| Element | First electron affinity (eV) |
|---|---|
| nickel | 1.16 |
| radon | unbound |
| phosphorus | 0.75 |
| germanium | 1.23 |
| bismuth | 0.94 |
| cadmium | unbound |
| sulfur | 2.08 |
| europium | 0.12 |
| chlorine | 3.61 |
| uranium | 0.31 |